Computed values

Q: What does r2SCAN meta-GGA give for Ti6SnN (space group R-3m) (remark: metallic, and in good metals electrons carry most of the heat)?
A: The K/G is 1.78, the v_l is 6.76 km s⁻¹, the transverse elastic wave velocity v_t is 3.83 km s⁻¹, the average acoustic velocity is 4.26 km s⁻¹, the Debye temperature is 503 K and the minimum lattice thermal conductivity is 1.3 W m⁻¹ K⁻¹.

Q: What does r²SCAN+rVV10 give for Rb4Mg3Br10 (space group I4/mmm)?
A: The valence-band hole effective mass within the ab plane is 1.9 m_e and the c-axis hole effective mass is 32 m_e.

Task: estimate the r2SCAN meta-GGA result for V4Mn5Al (space group P4/mmm).
Answer: average imaginary part of the interband relative permittivity (800–2500 nm) 24

Q: What does r²SCAN+rVV10 with HSE06 band edges give for Cr on Cu's site in CaYCuTeSe2 (space group Cmcm) (in the growth that favours it most) (remark: further charges may be stable)?
A: The defect formation energy E^f for a mid-gap Fermi level is 1.40 eV.

Task: estimate the DFT (PBEsol) result for a neutral Ge vacancy defect (v_{Ge}) (site 3 of 7) in SnGe11 (space group Pmm2) (Ge-rich case, periodic cell with 24 atoms) (remark: doubtful).
Answer: formation energy 1.71 eV

Q: What does r2SCAN meta-GGA give for N on O's site next to Sr on La's site in hexagonal La2O3 (space group P-3m1) (remark: the host may rearrange around N_O–Sr_La(+1))?
A: The (-/+) level relative to the valence band maximum is 1.32 eV.

Q: What does r2SCAN meta-GGA give for Mg5PdZn2 (space group I4/mcm) (remark: metallic, and in good metals electrons carry most of the heat)?
A: The K/G is 2.21, the v_l is 4.81 km s⁻¹, the transverse elastic wave velocity v_t is 2.56 km s⁻¹, the average acoustic velocity is 2.86 km s⁻¹, the Debye temperature is 321 K and the minimum lattice thermal conductivity is 0.79 W m⁻¹ K⁻¹.

Q: What does r2SCAN meta-GGA give for a dilute solid solution of aluminum in NiAs-type RhTe (remark: it replaces Te)?
A: The solution energy E_sol at solute saturation is 0.83 eV and the volume change ΔV is -8.3 Å³ per solute atom.

Experimentally, unstrained Ca2SnO4 (Pbam) has a volume of 13.02 Å³/atom (diffraction).
Task: estimate the r2SCAN meta-GGA result for Ca2SnO4 (space group Pbam) ((001) in-plane biaxial strain of -3%).
Answer: atomic volume 12.5 Å^3/atom

Task: estimate the r²SCAN+SOC result for TiWGe4 (space group F222).
Answer: heat of formation -0.08 eV atom⁻¹

Task: estimate the r2SCAN meta-GGA result for MgMnMo2N4 (space group P2/c) (calculated at 300 K).
Answer: κ_lat 27 W m⁻¹ K⁻¹, lattice thermal conductivity κ_l in the absence of isotopic disorder 30 W m⁻¹ K⁻¹, κ_lat (grain size 100 nm) 19 W m⁻¹ K⁻¹, lattice heat diffusivity 9.0 mm²/s, ρc_v 2.97 MJ/(m³ K) and heat-capacity-weighted anharmonic linewidth (% of frequency) 0.56

Task: estimate the r2SCAN meta-GGA result for MgZr3Fe8 (space group R3m).
Answer: electric field gradient V_zz at Mg 0.03 ×10²¹ V/m²

Q: What does r2SCAN meta-GGA give for Sc3Cu4Zn2 (space group C2/m)?
A: The real relative permittivity (n² − k²) at 633 nm is -7.0 and the dielectric loss factor ε″ at 633 nm wavelength is 13.

Task: estimate the HSE06 hybrid DFT result for CdMnSe2 (space group Pmm2) (remark: not the ground state).
Answer: wavenumber of the lowest-lying optical phonon at the Brillouin zone centre (negative if imaginary) 32.69 cm⁻¹

Q: What does r2SCAN meta-GGA give for Li4CuNBr2 (space group Immm)?
A: The atomic volume is 17.2 Å^3/atom.

Q: What does r2SCAN meta-GGA give for Sc2HfNi4Si4 (space group Immm)?
A: The worst-axis ρ_0λ is 27.9 ×10⁻¹⁶ Ω m².

Task: estimate the r2SCAN meta-GGA result for Hf3Rh2Sn3 (space group P-62m).
Answer: g(E_F) 0.47 per eV per atom

Q: What does r2SCAN meta-GGA give for Ca5Ti2N6 (space group P-1)?
A: The m_e* is 0.81 m_e.

Task: estimate the r2SCAN meta-GGA result for LaPd8P2 (space group C2/m).
Answer: heat of formation -0.70 eV atom⁻¹

Q: What does r2SCAN meta-GGA give for Y2IrZnC (space group P4/mmm)?
A: The Y 4d projected DOS at the Fermi level (states/eV per Y atom) is 0.73, the Ir 5d projected DOS at the Fermi level (states/eV per Ir atom) is 0.49, the Zn 3d projected DOS at the Fermi level (states/eV per Zn atom) is 0.012 and the C 2p projected DOS at the Fermi level (states/eV per C atom) is 0.20.

Task: estimate the r²SCAN+rVV10 shifted to the HSE06 gap result for Cd4GeSe6 (space group Cc).
Answer: RI (long-wavelength limit) 2.60, high-frequency dielectric constant 6.74, refractive index n (λ = 589 nm) 2.84, zero-frequency electronic birefringence Δn(0) 0.030, birefringence at 589 nm 0.046 and E_onset (direct absorption, α = 1/μm) 1.85 eV

Q: What does r²SCAN+rVV10 give for Al23VTe14S22 (space group P1) (remark: the magnetic order is undecided)?
A: The maximum local magnetic moment is 1.78 Bohr magnetons, the net magnetization is 0.01 T and the energy gain of the FM state over the most stable alternative spin configuration is 0.0 meV per magnetic atom.

Task: estimate the DFT (PBEsol) result for the (100) surface of MoPt4 (space group I4/m) (12.4 Å film).
Answer: surface energy per unit area 2.84 J m⁻²

Q: What does r²SCAN+rVV10 give for a Sc2C(0001)/Ti3SiC2(0001) stack?
A: The W_sep is 3.67 J m⁻², the shortest interatomic distance across the interface is 2.77 Å and the ΔΦ (film relative to the substrate) is -1.09 eV.

Q: What does HSE06 hybrid DFT give for the (10-3) surface of BaY2Si2O7F2 (space group P-1) (ending in half a plane of O over half a plane of O and F, from the bulk band edges)?
A: The surface ionization potential is 8.13 eV.

Q: What does r2SCAN meta-GGA give for CoIn2 (space group Fddd) (ε = +1.5% along [001], all other strain components zero)?
A: The average nearest-neighbor distance ⟨d_NN⟩ is 2.666 Å, the shortest Co–neighbor distance in the first coordination shell is 2.661 Å and the first-shell Co bond distance (max.) is 2.750 Å.

Task: estimate the r2SCAN meta-GGA result for a neutral Sb-on-As antisite defect (Sb_{As}) (site 3 of 4) in Ga2AlAs2Sb (space group Pm) (24-atom supercell, referenced to the pure elements).
Answer: formation energy 0.59 eV

Q: What does r²SCAN+rVV10 give for glassy Si0.83Ca0.17OxNy (N/(N+O) = 0.05) (remark: a learned potential made the glass; this method failed its lab check; its conductivities tend to be low)?
A: The k_AF (T = 300 K) is 0.897 W m⁻¹ K⁻¹ and the thermal diffusivity D at T = 300 K is 0.495 mm²/s.

Q: What does r²SCAN with spin–orbit coupling give for conduction-band electrons in ZnIn2SeS3 (space group P1)?
A: The thermoelectric power (TEP) at 600 K with doping of 1e+18 per cubic centimetre is -382 μV K⁻¹, the thermoelectric power (TEP) at 600 K with doping of 1e+19 per cubic centimetre is -194 μV K⁻¹ and the thermoelectric power (TEP) at 600 K with doping of 1e+20 per cubic centimetre is -64 μV K⁻¹.

Q: What does r²SCAN+U give for RbMnPO4 (space group P2_1)?
A: The m_e* is 0.51 m_e.

Task: estimate the r²SCAN+SOC result for Cu2ZnSiS2Se2 (space group C2).
Answer: atomic volume 19.4 Å^3/atom

Q: What does r2SCAN meta-GGA give for Sr4AgHgSnSb (space group P4/mmm)?
A: The shear modulus G is 25 GPa and the E-modulus is 60 GPa.